| formula | space group | case | method | remark | result | experimental value |
|---|---|---|---|---|---|---|
| YZn$_5$ | P6/mmm | - | r2SCAN | - | temperature coefficient of resistance (TCR) at 300 K 0.35 % per K; volume resistivity at 77 K 3.0 μΩ-cm; 300 K resistivity of a 8 nm line along the most conductive of the three axes 22 μΩ-cm; current-weighted average electron MFP ⟨ℓ⟩ at 300 K 9.4 nm; transport relaxation time τ$_{tr}$ (Drude model, 300 K) 11 fs; electronic thermal conductivity LσT at 300 K (Wiedemann–Franz) 46 W/m-K | - |
| fluorite CdF$_2$ | Fm$\bar{3}$m | - | PET-OMAD-S (machine-learned potential) | - | incompressibility 106 GPa | bulk modulus = 100.53 GPa (fluorite, 295 K, isothermal, ultrasonic pulse) |
| orthorhombic CsPbBr$_3$ | Pnma | +1.6% strain along [010], no Poisson relaxation | HSE06 | - | calculated smallest valence-to-conduction band gap at the same k-point 3.831 eV | - |
| ScInTe$_3$ | Cmc2$_1$ | - | r2SCAN+rVV10 | - | formation enthalpy -0.92 eV atom⁻¹ | - |
| Sr2CaS3 | P-3m1 | at 300 K | r2SCAN+rVV10 | - | a-axis phonon thermal conductivity κ$_{ph}$ 8.7 W/m-K; b-direction phonon thermal conductivity k$_{ph}$ 8.7 W/m-K; κ$_L$,c 7.6 W/m-K | - |
| KUS$_2$ | R$\bar{3}$m | - | r2SCAN | - | formation enthalpy -1.81 eV atom⁻¹ | - |
| Ti$_5$MoN$_6$ | P$\bar{6}$2m | - | PET-OMat-S (machine-learned potential) | - | incompressibility 279 GPa | - |
| Zn$_2$NI | Pnma | - | vdW-DF-cx | - | average volume per atom 19.5 Å3/atom | - |
| Cs$_3$CeU$_2$S$_6$ | C2/m | - | r2SCAN+rVV10 | - | mean Bader effective charge Q$_B$ of Cs 0.78 e; mean Bader effective charge Q$_B$ of Ce 1.84 e; mean Bader effective charge Q$_B$ of U 1.95 e; mean Bader effective charge Q$_B$ of S -1.35 e | - |
| Cu$_2$Au$_3$Ge | P4/mmm | - | r2SCAN | - | N(E$_F$) with SOC 0.28 per eV per atom | - |
| Ag$_2$NiCr$_2$Se$_6$ | C2/m | - | r2SCAN | - | main component V$_{zz}$ of the EFG tensor at Ag -3.48 ×10²¹ V/m²; asymmetry parameter η of the Ag EFG tensor 0.19; main component V$_{zz}$ of the EFG tensor at Ni 1.04 ×10²¹ V/m²; asymmetry parameter η of the Ni EFG tensor 0.20; Ni NQCC (absolute value) 4.07 MHz; Ni NQR frequency ν$_{NQR}$ (highest line) 2.05 MHz | - |
| CuUO4 | P21/c | - | r2SCAN shifted to the HSE06 gap | - | zero-frequency electronic refractive index 2.22; optical permittivity ε$_{opt}$ 4.92; refractive index at a wavelength of 589 nm 2.31; long-wavelength Δn 0.216; 589 nm birefringence 0.243; V-number 17 | - |
| Zr$_2$O(PO$_4$)$_2$ | Cmce | - | GW (G0W0 from r2SCAN) | - | calculated minimum direct band gap 7.31 eV; quasiparticle renormalization factor Z at the VBM 0.78; quasiparticle renormalization factor Z at the CBM 0.82; calculated band gap in the presence of spin-orbit coupling 7.12 eV; calculated minimum direct band gap with spin-orbit coupling 7.31 eV | - |
| SrZnGa3 | I4mm | - | r2SCAN | - | main component V$_{zz}$ of the EFG tensor at Sr 2.35 ×10²¹ V/m²; asymmetry parameter η of the Sr EFG tensor 0.00; Sr NQCC (absolute value) 17.3 MHz; Sr NQR frequency ν$_{NQR}$ (highest line) 2.88 MHz; main component V$_{zz}$ of the EFG tensor at Zn -2.38 ×10²¹ V/m²; asymmetry parameter η of the Zn EFG tensor 0.00 | - |
| Ta$_2$Pd | P4/nmm | - | MACE-MPA-0 (machine-learned potential) | - | lowest q = 0 optical phonon frequency ν$_{opt}$ (minus sign if imaginary) 76.29 cm^-1 | - |
| Ca$_2$InGe | Amm2 | - | r2SCAN | - | rigidity modulus 32.7 GPa; E 78.3 GPa; ν 0.20; density 3.99 g cm⁻³; bulk modulus 43.0 GPa; universal elastic anisotropy (A$_U$) 0.20 | - |
| Ti3Mn3Si2As | P-62m | double counting: fixed, bands: r2scan, kelvin: 600 | r2SCAN+DMFT at 600 K with a fixed double counting | - | magnetic-ion contribution to the states at the poorer edge of the DMFT gap (0 if there is no gap or a wide band sets it) 0.00 % | - |
| Am$_2$Zr$_7$O$_{16}$ | R$\bar{3}$ | - | r2SCAN | - | effective mass of electrons 1.30 m_0 | - |
| Ag$_3$F$_4$ | I$\bar{4}$2d | - | r2SCAN + SOC | - | spin-only saturation magnetization μ₀M_s 0.12 T | - |
| BaLu$_2$O$_4$ | Fd$\bar{3}$m | - | r2SCAN | - | Fröhlich coupling constant α for electrons 1.94; polaron binding energy for electrons 122 meV; polaron effective mass m*$_p$ (electron) 0.60 m_0; Fröhlich α (holes) 3.84; stabilisation energy of the hole polaron 247 meV; polaron-renormalized hole effective mass 3.9 m_0 | - |
| I4/mcm CuAl2(101) on Pna21 ZnCl2(100) | - | - | r2SCAN+rVV10 | - | minimum atom–atom distance between film and substrate 2.29 Å; interfacial dipole shift -0.693 eV | - |
| Nb$_2$Se(100) [C2/m]/AgSbF$_6$(110) [Ia$\bar{3}$] contact | - | - | r2SCAN+rVV10 with HSE06 band edges | this method failed a lab check: a barrier's change between two metals on one substrate | electron injection barrier 0.364 eV; hole injection barrier 2.97 eV | - |
| TaNbCN | P$\bar{3}$m1 | - | GAM | - | D(E) averaged from about 0.2 eV below to about 0.2 eV above E$_F$ 0.512 states/eV per atom | - |
| Y$_3$ThP$_4$ | Cmmm | - | r2SCAN | - | σ$_{abs}$/V for a small spherical nanoparticle in water at λ = 400–700 nm 9.6 μm²/μm³; σ$_{abs}$/V for a small spherical nanoparticle in water at λ = 700–1350 nm 11 μm²/μm³ | - |
| orthoenstatite-type MgGeO$_3$ | - | -1.5% biaxial strain parallel to (001) | rigid-ion Morse (force field) | without LO-TO splitting | ω$_{max}$(Γ) 1036 cm^-1 | unstrained MgGeO3 (Pbca): highest zone-centre phonon = 903 cm⁻¹ (powder, micro-Raman spectroscopy) |
| RuSi$_4$P$_4$ | P1 | - | r2SCAN | - | m$_e$* at 31° from c 0.23 m_0; m$_e$* at 43° from the ab-plane normal 0.46 m_0; electron effective mass at 26° from the normal to the ac plane 2.9 m_0 | - |
| Ba$_2$Ti$_6$O$_{13}$ | C2/m | paired Ba-on-Ti and Ti-on-Ba antisites, charge: 0 | r2SCAN+U | ends as another defect, in which an exchanged atom lies far from the site that it was given | swap energy ΔE$_{swap}$ for two nearby atoms 4.59 eV | - |
| GaAs(100) [F$\bar{4}$3m] on CuBr(100) [F$\bar{4}$3m], fit 2 | - | - | r2SCAN+rVV10 with HSE06 band edges | not checked against measurements | barrier height for holes going from GaAs to CuBr 0.11 eV; barrier height for electrons going from CuBr to GaAs -0.77 eV | the interface of GaAs with CuBr: valence band offset = 0.85 eV (GaAs's edge is the higher, photoemission), conduction band offset = 0.74 eV (in size, photoemission) |
| Sc2RhZn | P4/mmm | - | r2SCAN-L | - | D(E) averaged from about 0.2 eV below to about 0.2 eV above E$_F$ 0.597 states/eV per atom | - |
| LaY$_2$NpO$_8$ | P2/m | - | r2SCAN shifted to the HSE06 gap | - | refractive index at 589 nm at 14° to the c axis 2.65; refractive index along the b axis at 589 nm 2.65; refractive index at 589 nm in a direction 18° from the a axis 3.00 | - |
| cubic BaF$_2$ | Fm$\bar{3}$m | Ba vacancy defect | r2SCAN with HSE06 band edges | further charges may be stable | emission linewidth at 300 K for electron capture by the -1 charge state 1.05 eV | - |
| Ti$_{15}$Sn$_4$MoO$_{40}$ | P1 | - | r2SCANh | - | formation enthalpy -2.96 eV atom⁻¹ | - |